Simulation summary

1. vacancy-ordered double perovskite cesium zirconium chloride: r²SCAN total (electronic + ionic) dielectric constant 6.0
2. rhombohedral Ca₅Mn₂O₇ in No. 166: r2SCAN+U volume 12.9 Å3/atom
3. monoclinic BiLaO₈Sb₂ in No. 5: r2SCAN+rVV10 density ρ 7.66 g/cm3, energy above the lowest-energy combination of other phases 6 meV per atom, cohesive energy Ec 5.04 eV atom⁻¹
4. double perovskite Ba₂BiO₆Y: r²SCAN electron band mass 0.51 m_0
5. trigonal AgS₂Ti in No. 164: PET-MAD-S 1.6 (machine-learned potential) E_form -1.05 eV atom⁻¹
6. clausthalite (lead selenide), -2% uniaxial strain along [001]: PBE volume 29.4 Å3/atom [measured: unstrained PbSe (Fm-3m): volume = 28.71 Å³/atom (diffraction)]
7. trigonal Na₃Nb₂O₉Ta in No. 164, +1% biaxial strain in the (0001) plane: PBE computed Eg^dir 1.980 eV
8. orthorhombic Ge₃Ni₂Y₃ in No. 63: r²SCAN r.m.s. velocity on the Fermi surface 4.16 10⁵ m/s
9. hexagonal B₂Ca₂KNaO₆ in No. 174: r²SCAN density ρ 2.75 g/cm3, energy above the lowest-energy combination of other phases 29 meV per atom, cohesive energy Ec 5.70 eV atom⁻¹
10. rhombohedral HfN₂Sn in No. 160: PBE total magnetic moment per atom 0.00 μ_B/atom
11. WSTe in P63mc, sheet, 3 layers: PET-OMat-S+D3(BJ) (machine-learned potential) cleaving energy 0.65 J/m^2
12. tetragonal F₄HgSr in No. 141: r2SCAN+rVV10 (remark: without LO-TO splitting) highest-frequency Γ mode without LO–TO splitting 365 cm-1
13. rhombohedral Bi₂Te₃ (bismuth telluride) in No. 166, 2D form, 3 layers: PBE+D3(BJ) cleaving energy 0.45 J/m^2
14. W3MoS8 in Pmm2, -1.2% biaxial strain in the (010) plane: LDA strain-induced change in total energy 4.808 meV per atom, mean in-plane stress (negative in compression) -3.887 GPa
15. triclinic Ag₃F₁₄V₂ in No. 2: r2SCAN+U volume 15.1 Å3/atom
16. anti-Ruddlesden-Popper OP₂Sr₄: r²SCAN density ρ 3.85 g/cm3, energy above the lowest-energy combination of other phases -30 meV per atom, cohesive energy Ec 4.18 eV atom⁻¹
17. Sr2ZnN2 in I4/mmm, at 5 GPa: PBEsol computed Eg^dir 0.816 eV
18. La2IBr2 in C2/m: r2SCAN+rVV10 density ρ 5.23 g/cm3, energy above the lowest-energy combination of other phases 47 meV per atom, cohesive energy Ec 4.29 eV atom⁻¹
19. rhombohedral NaS₂Sn in No. 166: r2SCAN+rVV10 total magnetic moment per atom 0.00 μ_B/atom
20. Zr11Ga5 in I422: PBE total magnetic moment per atom 0.00 μ_B/atom
21. rhombohedral N₂NbSc in No. 160: r²SCAN density ρ 6.28 g/cm3, cohesive energy Ec 6.76 eV atom⁻¹
22. tetragonal Cu₂KS₂ in No. 84: r2SCAN+rVV10 E_form -0.61 eV atom⁻¹
23. ZnCl2 in Pna21: r2SCAN+D4 with independent particles and r2SCAN+D4's gap, where absorption reaches 1 per μm threshold energy hν for an absorption coefficient of 1 per micron 4.73 eV
24. monoclinic BaFe₂O₆Y in No. 7: r²SCAN total magnetic moment per atom 0.40 μ_B/atom